Computed values

Within r2SCAN meta-GGA, θ-TaN (P-6m2) is found to have a volume at 300 K of 10.84 Å³/atom, a density at 300 K of 14.93 g/cm³, a static bulk modulus of 359 GPa, a bulk modulus at 0 K of 353 GPa, a bulk modulus at 300 K of 350 GPa and a heat capacity at constant pressure at 300 K of 37.4 J/(mol K). As measured, it has a volume of 10.78 Å³/atom (diffraction) and a bulk modulus of 351 GPa (powder, in situ high-pressure X-ray diffraction). As measured, TaN (hexagonal, P-62m) has a density of 14.36 g/cm³ (theoretical (X-ray) density). As measured, TaN (phase not stated) has a heat capacity of 42.1 J/(mol K) (298 K).

Within r2SCAN meta-GGA, cerussite (PbCO3) (Pnma) is found to have a vibrational entropy (50 K) of 20.0 J/(mol K), a vibrational entropy (100 K) of 50.5 J/(mol K), a vibrational entropy (200 K) of 94.5 J/(mol K), a vibrational entropy (298 K) of 126.0 J/(mol K), a vibrational entropy (600 K) of 192.0 J/(mol K) and a vibrational entropy (1000 K) of 249.0 J/(mol K). In experiments on it, the standard entropy is 131 J/(mol K) (298.15 K, evaluated compilation).

cubic Ir12FeMn3 (Im-3m) was studied in PBEsol+DMFT, where its electronic heat capacity coefficient γ equals 77.57 mJ/(mol K²).

Within PBEsol+DMFT, L12 Rh3Ti is found to have an electronic heat capacity coefficient γ of 9.452 mJ/(mol K²). Experimentally, Rh3Ti (Pm-3m) has a Sommerfeld coefficient of 11.4 mJ/(mol K²) (low-temperature specific heat).